Computed values

1. SrTiO3 (strontium titanium trioxide) [No. 87], ε_biax = -2% in the (001) plane: WC calculated band gap 2.81 eV [experiment: unstrained SrTiO3 (perovskite): band gap 3.2 eV (indirect, approximate)]
2. CsRbCaCl2Br2 [No. 107]: hybrid DFT (HSE06) calculated band gap 5.81 eV
3. Ga3Al5As8 [No. 8], uniaxial [001] strain of +2.25%, laterally clamped: HSE06@PBE calculated band gap 1.61 eV
4. CdI2-type silicon(IV) sulfide, -0.5% [11-20] uniaxial strain: HSE06+D3 calculated band gap 2.22 eV
5. FeSi2 (iron disilicide) [No. 191]: TM calculated band gap 0.00 eV [experiment: FeSi2 (β, orthorhombic, Cmce): band gap 0.87 eV (298 K, direct)]
6. CdTe [P63/mmc]: hybrid DFT (HSE06) calculated band gap 0.00 eV [experiment: CdTe (F-43m): band gap 1.44 eV (298 K)]
7. high-pressure uranic oxide: hybrid DFT (HSE06) calculated band gap 3.77 eV [experiment: UO3 (Pm-3m): band gap 2.17 eV (experimental value quoted from Idriss)]
8. Ga5Sb2AsTe3 [Pmm2]: hybrid DFT (HSE06) calculated band gap 0.50 eV
9. Rb6Cu4Pd5S12 [No. 12]: hybrid DFT (HSE06) calculated band gap 1.51 eV
10. ilmenite-type magnesium metastannate: DFT (r2SCAN) calculated band gap 3.53 eV [experiment: MgSnO3 (phase not stated): optical gap 3.38 eV (film, direct allowed, spray-deposited from 1:1 Mg:Sn solution, annealed at 500 C, Tauc plot)]
11. Al4SnGeTe2 [No. 82], +2.4% [110] uniaxial strain: DFT (LDA) calculated band gap 0.75 eV
12. ScCo4Au [F-43m]: hybrid DFT (HSE06) calculated band gap 0.00 eV
13. CsLiHgBr4 [No. 11]: hybrid DFT (HSE06) calculated band gap 3.35 eV
14. YIn2AlSe6 [C2/c]: hybrid DFT (HSE06) calculated band gap 2.09 eV
15. defect chalcopyrite HgAl2Se4 [No. 82]: GW (G₀W₀@r²SCAN) calculated band gap 2.88 eV
16. NaCaSiO3(OH) [No. 4]: GW (G₀W₀@r²SCAN) calculated band gap 7.81 eV
17. Cs2Li2CeS4 [No. 12]: hybrid DFT (HSE06) calculated band gap 2.07 eV
18. C8H6Br2N2 [Pca21]: rVV10 calculated band gap 2.75 eV
19. CuCoTiS4 [No. 74]: hybrid DFT (HSE06) calculated band gap 0.14 eV
20. Ba3PuSe7 [No. 44]: hybrid DFT (HSE06) calculated band gap 1.14 eV
21. RuO2 (ruthenia) [No. 205]: HSEsol calculated band gap 0.70 eV [experiment: RuO2 (P42/mnm): band gap 0 eV (a metal, no gap)]
22. WPt2Al [P4/mmm]: hybrid DFT (HSE06) calculated band gap 0.00 eV
23. ZnBeTe2 [No. 31]: hybrid DFT (HSE06) calculated band gap 2.63 eV
24. RbHgRu2O8 [No. 12]: hybrid DFT (HSE06) calculated band gap 0.37 eV